Task: estimate the r2SCAN result for CoPtGe [P2_1/m, no. 11].
Answer: energy above hull 117 meV/atom, cohesive energy 4.96 eV/atom, states at Fermi level 0.46 per eV per atom, unenhanced Sommerfeld coefficient 3.27 mJ/(mol K²), density 13.09 g/cm³ and formation energy with spin-orbit coupling -0.178 eV/atom

Task: estimate the r2SCAN+rVV10 result for glassy (Al2O3)0.515(MgO)0.485 (remark: a learned potential made the glass).
Answer: vibrational entropy at 300 K 1.68 k_B per atom and zero-point energy 86.3 meV/atom

Task: estimate the PBEsol+DMFT result for AgNiIn2 [P-6m2].
Answer: electronic heat capacity coefficient γ 5.660 mJ/(mol K²)

Task: estimate the PBEsol+DMFT result for MnCo2Al2Ga2 [P-4m2, no. 115].
Answer: electronic heat capacity coefficient γ 38.885 mJ/(mol K²)

Q: What does r2SCAN give for SrAg2Zn [Pnma, no. 62]?
A: The energy above hull is 30 meV/atom, the cohesive energy is 2.48 eV/atom, the states at Fermi level is 0.45 per eV per atom, the unenhanced Sommerfeld coefficient is 4.28 mJ/(mol K²) and the density is 6.85 g/cm³.

Task: estimate the r2SCAN result for amorphous Fe78Si13B9 (remark: a learned potential made the glass).
Answer: vibrational entropy at 300 K 3.16 k_B per atom and zero-point energy 44.7 meV/atom

Task: estimate the r2SCAN result for ullmannite-type IrSbSe.
Answer: lowest optical phonon at the zone centre (negative if imaginary) 103.6 cm⁻¹, mean linear thermal expansion coefficient at 300 K 6.674 10⁻⁶/K, mean Grüneisen parameter at 300 K 1.486, heat capacity at constant pressure at 300 K 71.01 J/(mol K) and entropy at 298.15 K 95.28 J/(mol K)

Q: What does r2SCAN+U give for Ni2FeAsO6 [R3, no. 146]?
A: The vibrational entropy (50 K) is 4 J/(mol K), the vibrational entropy (100 K) is 27 J/(mol K), the vibrational entropy (200 K) is 94 J/(mol K), the vibrational entropy (298 K) is 159 J/(mol K), the vibrational entropy (600 K) is 306 J/(mol K) and the vibrational entropy (1000 K) is 427 J/(mol K).

Task: estimate the PBEsol+DMFT result for CsFeSb [P4/nmm, no. 129] (P = 8 GPa).
Answer: electronic heat capacity coefficient γ 12.918 mJ/(mol K²)

Task: estimate the r2SCAN result for MgRu3Si2 [P4/mmm].
Answer: energy above hull 33 meV/atom, cohesive energy 5.49 eV/atom, states at Fermi level 0.68 per eV per atom, unenhanced Sommerfeld coefficient 9.60 mJ/(mol K²) and density 8.06 g/cm³

Task: estimate the r2SCAN result for TiV2Mo3B4 [Amm2, no. 38].
Answer: energy above hull 2 meV/atom, cohesive energy 6.28 eV/atom, states at Fermi level 0.29 per eV per atom, unenhanced Sommerfeld coefficient 6.8 mJ/(mol K²) and density 7.41 g/cm³

Q: What does r2SCAN give for La3NiPt2Sn3 [P-62m, no. 189]?
A: The energy above hull is 0.0 meV/atom, the cohesive energy is 5.19 eV/atom, the states at Fermi level is 0.32 per eV per atom, the unenhanced Sommerfeld coefficient is 6.84 mJ/(mol K²), the density is 9.64 g/cm³ and the formation energy with spin-orbit coupling is -1.002 eV/atom.

Task: estimate the r2SCAN result for Sc5SeS5 [C2/m].
Answer: energy above hull 42 meV/atom, cohesive energy 5.53 eV/atom, states at Fermi level 0.37 per eV per atom, unenhanced Sommerfeld coefficient 9.6 mJ/(mol K²) and density 3.57 g/cm³

Q: What does PBEsol+DMFT give for Fe3Sn4 [C2/m, no. 12] (P = 4.5 GPa)?
A: The electronic heat capacity coefficient γ is 83.58 mJ/(mol K²).

Task: estimate the r2SCAN+U result for CoO2 [C2/m].
Answer: energy above hull 151 meV/atom, states at Fermi level 0.14 per eV per atom, unenhanced Sommerfeld coefficient 0.99 mJ/(mol K²) and density 5.63 g/cm³

Task: estimate the PBEsol+DMFT result for Hf2Nb2N3 [I4/mmm, no. 139].
Answer: electronic heat capacity coefficient γ 7.819 mJ/(mol K²)

Task: estimate the PBEsol+DMFT result for VGaCo2 [P4/mmm, no. 123].
Answer: electronic heat capacity coefficient γ 29.080 mJ/(mol K²)

Task: estimate the r2SCAN+rVV10 result for glassy (SiO2)0.942(Y2O3)0.058 (remark: a learned potential made the glass; the cells have voids).
Answer: vibrational entropy at 300 K 1.80 k_B per atom and zero-point energy 101 meV/atom

Task: estimate the r2SCAN+rVV10 result for AgICl [C2/m, no. 12].
Answer: cohesive energy 2.37 eV/atom, states at Fermi level 0.16 per eV per atom, unenhanced Sommerfeld coefficient 1.11 mJ/(mol K²), density 5.27 g/cm³ and formation energy with spin-orbit coupling -0.396 eV/atom

Q: What does PBEsol+DMFT give for Ta2MoZn [P4/mmm, no. 123]?
A: The electronic heat capacity coefficient γ is 3.304 mJ/(mol K²).

Task: estimate the PET-OMAD-S (machine-learned potential) result for HfGeO4 [I4_1/amd, no. 141].
Answer: lowest optical phonon at the zone centre (negative if imaginary) 118.2 cm⁻¹, mean linear thermal expansion coefficient at 300 K 2.888 10⁻⁶/K, mean Grüneisen parameter at 300 K 0.678, heat capacity at constant pressure at 300 K 110.64 J/(mol K) and entropy at 298.15 K 110.88 J/(mol K)

Task: estimate the r2SCAN result for melt-quenched amorphous Fe74Co5Nb2Cu1B18 (at.%) (remark: a learned potential made the glass; some cells are partly ordered).
Answer: vibrational entropy at 300 K 3.05 k_B per atom and zero-point energy 47.7 meV/atom

Q: What does r2SCAN give for BaNi2P2 [I4/mmm]?
A: The energy above hull is 0.0 meV/atom, the cohesive energy is 4.51 eV/atom, the states at Fermi level is 0.66 per eV per atom, the unenhanced Sommerfeld coefficient is 7.85 mJ/(mol K²) and the density is 5.73 g/cm³.

Q: What does r2SCAN, harmonic, at constant volume give for orthorhombic-I HfO2 [Pbca, no. 61]?
A: The harmonic heat capacity at 298 K by r2SCAN is 56.4 J/(mol K).
As measured, HfO2 (P21/c) has a heat capacity of 60.3 J/(mol K) (298.15 K, evaluated compilation).